First-principles data

compound & symmetry & case & method & remark & result & lab value \\
\hline
Mg3WO6 & R-3 & holes & HSE06+SOC & The holes are so heavy that they may hop rather than move in bands, which the calculation assumes & S (300 K, doping 1e+18 cm⁻³) 784 μV K⁻¹; S (300 K, doping 1e+19 cm⁻³) 585 μV K⁻¹; S (300 K, doping 1e+20 cm⁻³) 386 μV K⁻¹; S (300 K, doping 1e+21 cm⁻³) 181 μV K⁻¹ & - \\
Au$_2$ZnSiS$_2$Te$_2$ & C2 & - & vdW-DF-C09 & - & calculated bandgap 0.90 eV & - \\
YRh$_2$Si & Cmcm & - & DFT-r2SCAN & - & ρ × λ (worst axis) 24.9 ×10⁻¹⁶ Ω m² & - \\
Y$_2$Pt$_3$AgSi$_4$ & P$\bar{4}$m2 & - & DFT-r2SCAN & - & modulus of rigidity 57.3 GPa; Young modulus 153 GPa; Poisson's ratio 0.33; density ρ 9.36 g/cm^3; modulus of hydrostatic compression 153 GPa; universal anisotropy 0.23 & - \\
ZnGa$_2$GeN$_4$ & I$\bar{4}$2m & - & GW (G0W0@r²SCAN) & - & calculated minimum direct band gap 3.24 eV; Z factor at the valence band edge 0.78; Z$_{CBM}$ 0.82; calculated energy gap including spin-orbit interaction 3.24 eV; calculated minimum vertical band gap in the presence of SOC 3.24 eV & ZnGa2GeN4 (alloy, P63mc): band gap 3.02 eV \\
Mg$_3$NiO$_4$ & R$\bar{3}$m & start: r²SCAN+U & G0W0@r²SCAN+U & - & G0W0 band gap starting from r2SCAN+U 5.96 eV; smallest same-spin direct gap from G0W0 on top of r²SCAN+U 6.10 eV; conduction-band-edge exchange splitting Δ$_{ex}$ (G₀W₀/r²SCAN+U) 0.16 eV; VBM spin splitting from G0W0 with an r2SCAN+U starting point 0.07 eV & - \\
La$_3$In$_2$Al$_4$ & C2/m & - & DFT-r2SCAN & - & ΔE$_f$ -0.56 eV per atom & - \\
M-type LuTaO4 & C2/c & +1% biaxial strain in the (100) plane & DFT-HSE06 & - & d$_{max}$ from Ta to its first coordination shell 1.944 Å; (100) out-of-plane strain -0.643 % & - \\
PbTcBr6 & C2/m & - & r²SCAN+rVV10 shifted to the HSE06 gap & - & calculated optical absorption onset relative to E$_g$ 0.04 eV; direct optical absorption onset E$_{onset}$ at 10 μm⁻¹ 2.41 eV; linear absorption coefficient (direct transitions, 589 nm) 0.00 per μm; photovoltaic efficiency limit of a 0.5 μm film from direct optical transitions 14.7 % & - \\
SbAs$_3$Se$_6$ & P2$_1$/m & $\mathrm{Te_{Sb}}$ & r²SCAN+rVV10 with HSE06 band edges & - & zero-phonon line for hole capture in charge state 0 0.67 eV; lattice relaxation energy for hole capture by the 0 charge state 0.51 eV; mean phonon energy of the q → q + 1 hole-capture transition with q = 0 9 meV; lower bound to the Huang-Rhys S factor for hole capture at a centre in charge state 0 55.1; crossing-point barrier for nonradiative multiphonon hole capture by the center in charge state 0 0.01 eV & - \\
alpha-carbon monoxide & - & 1.5 GPa & PET-OMat-S+D3(BJ) (machine-learned potential) & - & wavenumber of the lowest-lying optical phonon at the Brillouin zone centre (negative if imaginary) 96.17 cm^-1 & - \\
K$_8$As$_2$Te & Immm & - & r²SCAN+rVV10 & - & hull distance 2 meV per atom; cohesive energy of the solid 2.12 eV per atom; density ρ 2.53 g/cm^3; formation enthalpy with spin-orbit coupling -0.666 eV per atom & - \\
HoPtGe & Pnma & - & DFT-r2SCAN & - & electric field gradient V$_{zz}$ at Ge 6.85 ×10²¹ V/m²; η of the EFG at Ge 0.13; size of the Ge NMR quadrupolar coupling C$_Q$ 32.5 MHz; highest Ge NQR frequency 5.40 MHz & - \\
Ti$_3$NbN$_4$ & Pm$\bar{3}$m & - & DFT-r2SCAN & - & ρ(300 K) 26.0 uOhm cm & - \\
Sn$_3$Te$_4$ & R$\bar{3}$m & - & r²SCAN+rVV10 & - & interlayer slip barrier per unit area 1.78 meV/Å^2; energy barrier for interlayer sliding at the more resistant gap if two exist 1.78 meV/Å^2 & - \\
Tl$_2$CuZnF$_6$ & I4/mmm & - & DFT-r2SCAN & - & valence-band separation E$_{v1}$ − E$_{v2}$ within the VBM spin channel 0.06 eV & - \\
Hf2Pt2InSb & I-42d & (112) surface, ending in 2 Hf over 2 Pt, from the bulk band edges & DFT-r2SCAN & - & E$_{vac}$ − E$_{VBM}$ 3.70 eV & - \\
Ga$_2$CrS$_4$ & P$\bar{1}$ & - & r²SCAN+rVV10 & - & average self-force constant of Ga 171 N/m; average self-force constant of Cr 122 N/m; average self-force constant of S 141 N/m & - \\
RbOH·H$_2$O & Cmc2$_1$ & free holes & r²SCAN+SOC & The holes are so heavy that they may hop rather than move in bands, which the calculation assumes & maximum power factor divided by relaxation time at 300 K 17 ×10¹⁰ W/(m K² s); maximum power factor divided by relaxation time at 600 K 16 ×10¹⁰ W/(m K² s); maximum power factor divided by relaxation time at 900 K 15 ×10¹⁰ W/(m K² s) & - \\
Nb3Ta2Mo4 & P-3m1 & - & rev-vdW-DF2 & doubtful & mean density of states in a window of roughly ±0.2 eV centred on E$_F$ 0.667 states/eV per atom & - \\
Tl$_2$SCl$_4$IBr & I4mm & - & DFT-HSE06 & - & V/N 30.3 Å³/atom & - \\
BaMnO$_2$Br & Cmcm & - & r²SCAN+U & - & electron DOS effective mass 6.3 m₀; conduction-band effective DOS at 300 K 4e+20 cm^-3; E(next same-spin CB) − E(lowest CB) 0.46 eV; hole mass 5.0 m₀; hole DOS mass m$_{dh}$ 7.8 m₀; valence-band effective DOS at 300 K 5.5e+20 cm^-3 & - \\
Sr$_3$AlV$_2$O$_9$ & P$\bar{3}$m1 & - & r²SCAN+U & - & ω$_p$ 1.74 eV; square root of the mean-square Fermi velocity 2.53 ×10⁵ m/s; product of electrical resistivity ρ and carrier mean free path λ 43.2 ×10⁻¹⁶ Ω m²; lowest free-carrier plasma energy 1.20 eV; maximum plasma energy ħω_p 1.96 eV; product of bulk resistivity and mean free path (ρ$_{0λ}$) along the optimal axis 34.3 ×10⁻¹⁶ Ω m² & - \\
CaBe2Ge2-type CeNi$_2$As$_2$ & - & (102)-oriented surface & DFT-r2SCAN & - & vacuum work function 3.85 eV & - \\